First-principles data

r2SCAN run on Be4Ba4Ge19 (space group I-43m) finished: net magnetization = 0.00 μB per atom
HSE06 run on MgCd2Te3 (space group Cc), Ni on Mg's site finished: acceptor ionization energy (−/0) = 1.36 eV, acceptor level (−/0) below Ec = 0.79 eV
r2SCAN run on Au8Sc6SrKGe8 (space group P3) finished: crystallographic density Dx = 8.78 g/cc, energy relative to the most stable decomposition products = 58 meV per atom, cohesive energy Ec = 4.22 eV per atom, density of states at the Fermi level = 0.29 per eV per atom
r2SCAN run on Sn2Al2Ba3 (space group Immm), neutral vacancy on the tin sublattice (V_Sn), Sn-rich regime finished: defect formation energy without geometry optimisation = 2.99 eV
r²SCAN+U+rVV10 run on TiICl2 (space group P-1) finished: n(Ti 3d) per atom summed over filled states = 2.5, titanium 3d band centre (filled states only, valence band top at zero) = -2.18 eV, n(I 5p) per atom summed over filled states = 5.3, iodine 5p band centre (filled states only, valence band top at zero) = -1.65 eV, n(Cl 3p) per atom summed over filled states = 5.4, chlorine 3p band centre (filled states only, valence band top at zero) = -3.42 eV
r²SCAN+rVV10 run on SrF2(111)/InP(111)B interface, lattice match 2 finished: interfacial work of separation = 0.314 J m⁻², minimum atom–atom distance between film and substrate = 3.26 Å, interface dipole = -0.270 eV
r²SCAN+D4 run on Hf5Sc3YGe8Se24 (space group Cm) finished: formation energy = -1.14 eV per atom
r2SCAN run on CoAsS (space group P2_13), for T = 600 K finished: cubic anharmonicity of the forces at classical thermal amplitudes as a percentage of the harmonic term = 16, percentage contribution of four-phonon processes to the scattering of heat-carrying phonons = 5, off-diagonal contribution to lattice thermal conductivity in percent = 1
r²SCAN+rVV10 run on RbGdTe4 (space group P4/nbm) finished: phonon contribution to the Helmholtz free energy (T = 50 K) = 15 meV per atom, phonon contribution to the Helmholtz free energy (T = 100 K) = 7 meV per atom, phonon contribution to the Helmholtz free energy (T = 200 K) = -25 meV per atom, phonon contribution to the Helmholtz free energy (T = 298 K) = -69 meV per atom, phonon contribution to the Helmholtz free energy (T = 600 K) = -249 meV per atom, phonon contribution to the Helmholtz free energy (T = 1000 K) = -548 meV per atom
r²SCAN + spin-orbit coupling run on TlSe-type InGaTe2 (space group I4/mcm) (remark: The undoped crystal's own electrons and holes change the coefficient by 10 μV/K or more up to 10²⁰ per cm³ at 300 K, up to 10²⁰ at 600 K and up to 10²⁰ at 900 K, and the second set's often at heavier doping and lower temperature too. Those values, of which some even have their sign reversed, hang on the overlap, and on giving electrons and holes the same relaxation time. r2SCAN can close a real gap. HSE06 gives these bands a gap of 0.05 eV) finished: 300 K thermoelectric power (TEP) without doping = -14 uV/K, 600 K thermoelectric power (TEP) without doping = -25 uV/K, 900 K thermoelectric power (TEP) without doping = -37 uV/K
r2SCAN run on filled skutterudite Fe4LaAs12 finished: 5d-projected local density of states at the Fermi level per eV per lanthanum atom = 0.081, 4f-projected local density of states at the Fermi level per eV per lanthanum atom = 0.10, 3d-projected local density of states at the Fermi level per eV per iron atom = 1.23, 4s-projected local density of states at the Fermi level per eV per arsenic atom = 0.008, 4p-projected local density of states at the Fermi level per eV per arsenic atom = 0.13
r2SCAN run on Gd(SeO4)F (space group Pnma) finished: energy above the hull (EAH) = 0.0 meV per atom, cohesive energy Ec = 4.91 eV per atom, crystallographic density Dx = 5.11 g/cc
HSE06 run on MnBa2S3 (space group Pnma) (remark: not the ground state) finished: crystallographic density Dx = 4.269 g/cc, mean nearest-neighbour distance = 2.671 Å, length of lattice vector a = 12.12 Å, lattice parameter b = 4.295 Å, c-axis length = 12.73 Å, average distance from the Mn site to its 4 nearest neighbors = 2.438 Å [measured: a = 8.824, b = 4.341, c = 17.136 Å (25 K, diffraction, on the paper's own axes)]
r²SCAN with HSE06 band edges run on B-Ta2O5 (space group C2/c), tin dopant on a tantalum site (Sn_Ta), at the chemical potential limit most favorable to the defect (remark: further charges may be stable) finished: defect formation enthalpy with the Fermi energy at midgap = 0.75 eV
r2SCAN run on ZrN (space group P-62m), +2.4% biaxial strain in the (0001) plane, other dimensions held finished: minimum optical phonon frequency ω_min at the Γ point (imaginary modes negative) = 108.4 1/cm
r2SCAN run on Cs2KCmF6 (space group P-1) finished: average Bader volume per Cs atom = 37.2 Å3, average Bader volume per K atom = 18.9 Å3, Bader basin volume averaged over Cm sites = 17.5 Å3, average Bader volume per F atom = 18.2 Å3
r²SCAN+rVV10 with HSE06 band edges run on As2Se3(010) with a CuTe(001) overlayer (remark: this method failed a lab check: a barrier's change between two metals on one substrate) finished: n-type barrier height = 1.21 eV, p-type barrier height = 0.76 eV
r²SCAN with independent particles and HSE06's gap run on Al7Ga5Cu12S24 (space group P1), gap: HSE06, wavelength: 589, thickness: 500 finished: variation of the optical absorption onset with polarisation = 0.09 eV, α at λ = 589 nm = 0.00 per μm, photovoltaic efficiency limit for an absorber thickness of 500 nm = 5.9 %, electronic contribution to the relative permittivity at the independent-particle level = 5.96, Abbe number (νd) = 12.8
r2SCAN run on Ga3Cu4PtLa2 (space group P-4m2) finished: imaginary part of the interband dielectric function at 0.5 eV = 101, imaginary part of the interband dielectric function at 0.75 eV = 58, imaginary part of the interband dielectric function at 1 eV = 34, imaginary part of the interband dielectric function at 1.25 eV = 26, imaginary part of the interband dielectric function at 1.5 eV = 18, imaginary part of the interband dielectric function at 2 eV = 15
r²SCAN+rVV10 with HSE06 band edges run on cubic GaN(100) on top of SiB3(100) finished: valence band offset Ev(GaN) − Ev(SiB3) = -0.66 eV, conduction band offset Ec(GaN) − Ec(SiB3) = 0.15 eV
r2SCAN run on Al3Cu2CoCa3Sr3 (space group Cm), P = 0.5 GPa finished: electronic DOS in a window of about ±0.4 eV centered on the Fermi energy = 0.842 states/eV per atom
r2SCAN run on Re4BaO12 (space group Im-3m) finished: cell volume per atom = 13.1 Å³ per atom
HSE06 run on Os2SrO6 (space group P-31m) finished: computed smallest valence-to-conduction band separation at the same k-point = 2.47 eV, computed band gap in the presence of spin-orbit coupling = 2.22 eV
HSE06 run on amorphous MgAl2O4, Te on Al's site, mean over sites (remark: this method failed its lab check; a learned potential made the glass) finished: transition level (+/3+) above Ev = 1.14 eV, transition level (+/3+) below Ec = 4.04 eV
r2SCAN run on Ga2V4CN (space group P-3m1) finished: compression modulus = 192 GPa
r²SCAN+rVV10 with HSE06 band edges run on Ca2SrTe3 (space group Immm), vacancy on the tellurium sublattice (V_Te), on the 4j site with fractional coordinates 0.5, 0, 0.17 (remark: further charges may be stable) finished: number of singly occupied orbitals in the +2 charge state = 0.00, number of singly occupied orbitals in the +1 charge state = 1, number of singly occupied orbitals in the 0 charge state = 0.00
r²SCAN+rVV10 run on SnCa2S4 (space group Cmmm), for T = 600 K finished: cubic anharmonicity of the forces at classical thermal amplitudes as a percentage of the harmonic term = 29, percentage contribution of four-phonon processes to the scattering of heat-carrying phonons = 11, off-diagonal contribution to lattice thermal conductivity in percent = 8
r²SCAN+rVV10 run on Fm-3m CaS(100) on I4/mmm Sr2TiO4(001), fit 2 finished: interfacial work of separation = 0.476 J m⁻², minimum atom–atom distance between film and substrate = 2.27 Å, interface dipole = 0.795 eV
HSE06 + spin-orbit coupling run on orthorhombic inverse perovskite Sr3SiO, holes finished: Seebeck coefficient (1e+18 cm⁻³ doping, 300 K) = 438 uV/K, Seebeck coefficient (1e+19 cm⁻³ doping, 300 K) = 252 uV/K, Seebeck coefficient (1e+20 cm⁻³ doping, 300 K) = 102 uV/K, Seebeck coefficient (1e+21 cm⁻³ doping, 300 K) = 20 uV/K
r²SCAN+U run on NpRb2CsBr6 (space group P2_1/c) finished: net magnetization = 0.40 μB per atom
r2SCAN run on Cd2MgO3 (space group Cc) finished: C44 = 24.0 GPa, C55 = 21.4 GPa, C66 = 32.7 GPa, C15 = 17.9 GPa, C25 = -13.0 GPa, C35 = 1.3 GPa
r²SCAN + spin-orbit coupling run on K2Se3 (space group Cmc2_1), holes (remark: The undoped crystal's own electrons and holes change the coefficient by 10 μV/K or more up to 10¹⁹ per cm³ at 900 K, and the second set's often at heavier doping and lower temperature too. Those values, of which some even have their sign reversed, hang on the gap, and on giving electrons and holes the same relaxation time. r2SCAN usually makes a gap too narrow. HSE06 gives these bands a gap of 1.49 eV) finished: highest power factor normalised by the relaxation time at 300 K = 10 ×10¹⁰ W/(m K² s), highest power factor normalised by the relaxation time at 600 K = 15 ×10¹⁰ W/(m K² s), highest power factor normalised by the relaxation time at 900 K = 17 ×10¹⁰ W/(m K² s)